First-principles data

In12AgCa4 (Im-3m) was studied in r2SCAN meta-GGA, where its bare plasma frequency ωpl equals 4.84 eV, its root-mean-square Fermi velocity equals 6.70 ×10⁵ m/s and its ρ0λ product equals 15.5 ×10⁻¹⁶ Ω m².

Within r2SCAN meta-GGA, GaCu2YSi (I4mm) is found to have an elastic tensor component C11 of 205 GPa, an elastic tensor component C12 of 48.8 GPa, an elastic tensor component C13 of 85.5 GPa, an elastic tensor component C33 of 175 GPa, an elastic tensor component C44 of 67.7 GPa and an elastic tensor component C66 of 55.5 GPa.

Within r2SCAN+rVV10, Ag2SiTeS4 (P1) is found to have a zz component of the Si electric-field-gradient tensor in its principal axis system of 1.32 ×10²¹ V/m², an electric field gradient asymmetry η at the silicon nucleus of 0.93, a zz component of the Te electric-field-gradient tensor in its principal axis system of -108 ×10²¹ V/m² and an electric field gradient asymmetry η at the tellurium nucleus of 0.10.

Within HSE06 hybrid DFT, Zn5Ni (R32) is found to have a frequency of the lowest Γ-point optical mode (negative values denote imaginary frequencies) of 93.63 cm-1.

Within r2SCAN meta-GGA, Pb3HgS2Se2 (R3m) is found to have an enthalpy of formation of -0.4 eV atom⁻¹.

ordered In0.5Ga0.25Al0.25N (Amm2) was studied in GFN1-xTB (tight binding), where its V/N equals 15 Å³ per atom.

Within r2SCAN meta-GGA, Na3TeO3F3 (R3) is found to have a shortest Te–O distance of 1.83 Å, a shortest Te–F distance of 2.03 Å, a shortest Na–O distance of 2.30 Å and a shortest Na–F distance of 2.34 Å.

Within r2SCAN+rVV10, the 119Sn Mössbauer spectrum of stannous selenide (Cmcm) is found to have a Sn isomer shift relative to CaSnO3 or SnO2 of 3.30 mm/s, an electric quadrupole splitting at the tin nucleus of 1.40 mm/s, a zz component of the Sn electric-field-gradient tensor in its principal axis system of -15.2 ×10²¹ V/m² and an electric field gradient asymmetry η at the tin nucleus of 0.86.

CdAu3Rb4 (Pmm2) was studied in r2SCAN meta-GGA, where its Au 5d projected DOS at the Fermi level (states/eV per Au atom) equals 0.013 and its Cd 4d projected DOS at the Fermi level (states/eV per Cd atom) equals 0.002.

Within r2SCAN meta-GGA, L21 InAu2Pr is found to have a spectral position of the reflectivity minimum of 400 nm and a reflectance R(λ_dip) of 41 %.

potassium metaniobate (R-3) was studied in MACE-MPA-0 (machine-learned potential), where its enthalpy of formation equals -2.6 eV atom⁻¹. Experiment gives KNbO3 (orthorhombic perovskite, Amm2) a formation enthalpy of -1336 kJ/mol (powder, 298 K, oxide melt solution calorimetry with thermochemical cycle).

Fluorine on the oxygen site (FO) in hafnium pyroarsenate (P2_1/c) (Wyck. 4e, frac. coords 0.46 0.07 0.36, defect's lowest-energy growth limit) was studied in r2SCAN with HSE06 band edges, where its formation energy E_f of the defect with charge +1 for a Fermi level at the top of the valence band equals -1.97 eV, its formation energy E_f of the defect with charge 0 for a Fermi level at the top of the valence band equals 1.82 eV and its formation energy E_f of the defect with charge -1 for a Fermi level at the top of the valence band equals 4.47 eV.

Within r2SCAN+rVV10, CuAlO2 (01-12) [R-3m] covered by MgO (100) [Fm-3m] is found to have a work of separation per unit area of 1.57 J/m^2, a minimum atom–atom distance between film and substrate of 1.97 Å and a dipole-induced potential shift at the interface of -1.92 eV.

Within HSE06 + SOC, electrons in Zn3Cs2S4 (Ibam) is found to have a Seebeck coefficient at 300 K and a carrier concentration of 1e+18 cm⁻³ of -340 uV/K and a Seebeck coefficient at 300 K and a carrier concentration of 1e+19 cm⁻³ of -169 uV/K.

A tellurium vacancy (VTe) in ordered CuIn0.5Al0.5Te2 (I-42m) (in the growth limit that most favours this defect) was studied in r2SCAN+rVV10 with HSE06 band edges (remark: further charges may be stable), where its defect formation energy at mid-gap equals 2.15 eV.

CoWTa2 (Fm-3m) was studied in DFT (PBEsol), where its electronic DOS in a window of about ±0.2 eV centered on the Fermi energy equals 0.714 states/eV per atom, its average Fermi velocity equals 3.518 10⁵ m/s, its spin polarization P close to the Fermi level equals 33.05 %, its G_VRH equals 99.21 GPa, its isotropic Young's modulus in the Voigt–Reuss–Hill (VRH) scheme equals 261.6 GPa and its elastic stiffness coefficient c11 equals 369.6 GPa.